DFT results

Task: estimate the r2SCAN result for La2ScIr3Ge4 (P-4m2, no. 115).
Answer: formation energy -0.87 eV per atom

Q: What does r2SCAN give for Ba2CoAgC (P4/mmm, no. 123)?
A: The lattice constant a is 5.862 Å, the lattice constant c is 3.632 Å, the density is 6.034 g/cm³, the mean distance to the nearest neighbour is 2.588 Å, the shortest distance from Co to its first shell of neighbours is 1.816 Å and the longest distance from Co to its first shell of neighbours is 1.816 Å.

Q: What does r2SCAN give for Ca4AsCl5 (Cmmm)?
A: The shear modulus is 16 GPa and the Young's modulus is 42 GPa.

Task: estimate the PBEsol result for YbHgSn (P63mc, no. 186).
Answer: lowest optical phonon at the zone centre (negative if imaginary) 54.07 cm⁻¹

Task: estimate the r2SCAN+rVV10 result for Au substituting for Pd in CoPdZn6 (P4/mmm) (1 in 4).
Answer: substitution energy 0.95 eV

Q: What does r2SCAN+rVV10 give for ordered ZrI0.5Br2.5 (Amm2, no. 38)?
A: The formation energy is -1.50 eV per atom.

Task: estimate the r2SCAN result for CoNi2 (P21/m, no. 11).
Answer: magnetisation 1.21 T and spin polarisation at Fermi level -75 %

Q: What does r2SCAN+U give for NiSnTeO6 (P-31c)?
A: The mean on site force constant (Ni) is 249 N/m, the mean on site force constant (Sn) is 343 N/m, the mean on site force constant (Te) is 724 N/m and the mean on site force constant (O) is 244 N/m.

Q: What does mBEEF give for Sn substituting for Al (site 1 of 3) in La2PdCu3Al4 (P-4m2) (1 in 16)?
A: The density of states within about 0.4 eV of the Fermi level is 0.616 states/eV per atom.

Q: What does r2SCAN give for Ti3Au2Ga (P4/mmm, no. 123)?
A: The log moment slope with log volume is 1.16 and the hydrostatic bulk modulus is 139 GPa.

Task: estimate the r2SCAN result for bradleyite (Na3Mg(CO3)(PO4)).
Answer: shear modulus 22.1 GPa, Young's modulus 60.0 GPa, Poisson ratio 0.36, density 2.77 g/cm³, hydrostatic bulk modulus 67.2 GPa and universal anisotropy index 9.4
Experiment gives it a density of 2.723 g/cm³ (bradleyite, calculated from X-ray cell).

Q: What does HSE06 give for the (1 0 -1) facet of BaAgScTe3 (P21/m, no. 11) (Ba-terminated, with Te beneath, from the bulk band edges)?
A: The surface electron affinity is 2.01 eV.

Q: What does r2SCAN give for SrLaPd2 (Amm2, no. 38)?
A: The colour CIELAB (L*) is 72, the colour CIELAB (a*) is 3, the colour CIELAB (b*) is 0.00 and the colour CIELAB (C*) is 3.

Task: estimate the r2SCAN result for La2Ag12Al5 (R-3m, no. 166).
Answer: reflectance (450 nm) 54 %, reflectance (550 nm) 61 %, reflectance (633 nm) 64 % and reflectance (650 nm) 65 %

Task: estimate the r2SCAN result for U2PH2Se (P-3m1, no. 164).
Answer: energy above hull 0.0 meV/atom, cohesive energy 4.73 eV/atom, density 9.71 g/cm³ and formation energy with spin-orbit coupling -1.138 eV/atom

Task: estimate the r2SCAN+U and HSE06 result for Mn13Al4Sb2Si2O28 (C2/m, no. 12).
Answer: highest polar longitudinal frequency 971 cm-1

Q: What does r2SCAN give for Ti8C3O3N (R-3m, no. 166)?
A: The electrons per atom (filled shells, Ti 3d) is 2.7, the band centre from the Fermi level (filled shells, Ti 3d) is -3.29 eV, the electrons per atom (filled shells, C 2p) is 3.4, the band centre from the Fermi level (filled shells, C 2p) is -4.07 eV, the electrons per atom (filled shells, O 2p) is 5.0 and the band centre from the Fermi level (filled shells, O 2p) is -6.98 eV.

Task: estimate the r2SCAN+U+rVV10 result for KAgFe2Br8 (P-3).
Answer: mean spins with what they induce (Fe) 5 μB

Task: estimate the LDA result for ordered MoS0.5SeTe0.5 (Pm, no. 6) (+2% equibiaxial strain in (001)).
Answer: volume 20.4 Å³ per atom

Task: estimate the optB88-vdW result for the (0001) facet of Fe2Ni7 (P-31m, no. 162) (film thickness 12.0 Å) (remark: doubtful: it includes the strain energy of another functional's geometry).
Answer: surface energy 2.32 J/m²

Q: What does PBEsol give for Mg2Au2Ag (P4/mbm)?
A: The formation energy is -0.41 eV per atom.

Q: What does r2SCAN+rVV10 give for La2MgZnTe5 (Cmc21, no. 36)?
A: The mean electron effective mass is 0.98 electron masses.

Q: What does HSE06+SOC give for holes in La3BiO3 (C2/m)?
A: The Seebeck coefficient at 600 K (doping 1e+18 per cm³) is 594 μV/K, the Seebeck coefficient at 600 K (doping 1e+19 per cm³) is 397 μV/K, the Seebeck coefficient at 600 K (doping 1e+20 per cm³) is 214 μV/K and the Seebeck coefficient at 600 K (doping 1e+21 per cm³) is 59 μV/K.

Q: What does PBEsol give for RbLiSnCl6 (P312, no. 149) (+1.6% biaxial (0001) strain at constant perpendicular cell length)?
A: The lowest optical phonon at the zone centre (negative if imaginary) is 42.54 cm⁻¹.

Q: What does r2SCAN give for LiPN2 (I-42d, no. 122)?
A: The volume is 9.3 Å³ per atom.
In the lab, it shows a volume of 9.31 Å³/atom (diffraction).

Q: What does r2SCAN give for Ba2ScF8 (C2/m, no. 12)?
A: The electron density of states mass is 6.7 m_e, the effective density of conduction states at 300 K is 4.4e+20 per cm³, the hole mass is 15 m_e, the hole density of states mass is 21 m_e, the effective density of valence states at 300 K is 2.4e+21 per cm³ and the distance to the next valence band of its spin is 0.00 eV.

Task: estimate the r2SCAN result for CoPSe (Pmn21).
Answer: formation energy -0.45 eV per atom

Q: What does r2SCAN give for SnN2 (Pa-3)?
A: The bulk modulus is 211 GPa.
In experiments on it, the bulk modulus is 219 GPa.

Q: What does r2SCAN give for Mg2Pd2Sn (P4/mbm)?
A: The interband ε2 (0.5 eV) is 80, the interband ε2 (0.75 eV) is 70, the interband ε2 (1 eV) is 42, the interband ε2 (1.25 eV) is 36, the interband ε2 (1.5 eV) is 34 and the interband ε2 (2 eV) is 14.

Task: estimate the r2SCAN+U result for MgNi2O4 (I41/a, no. 88).
Answer: shear modulus 65.3 GPa, Young's modulus 174 GPa, Poisson ratio 0.34, density 4.92 g/cm³, hydrostatic bulk modulus 177 GPa and universal anisotropy index 1.3

Task: estimate the r2SCAN+U result for FeNbO4 (Pnc2, no. 30).
Answer: volume 10.9 Å³ per atom
In the lab, FeNbO4 (P2/c) shows a volume of 10.82 Å³/atom (diffraction).

Task: estimate the r2SCAN result for CaO2 (C2/c, no. 15).
Answer: vibrational free energy (50 K) 63 meV/atom, vibrational free energy (100 K) 62 meV/atom, vibrational free energy (200 K) 54 meV/atom, vibrational free energy (298 K) 38 meV/atom, vibrational free energy (600 K) -49 meV/atom and vibrational free energy (1000 K) -219 meV/atom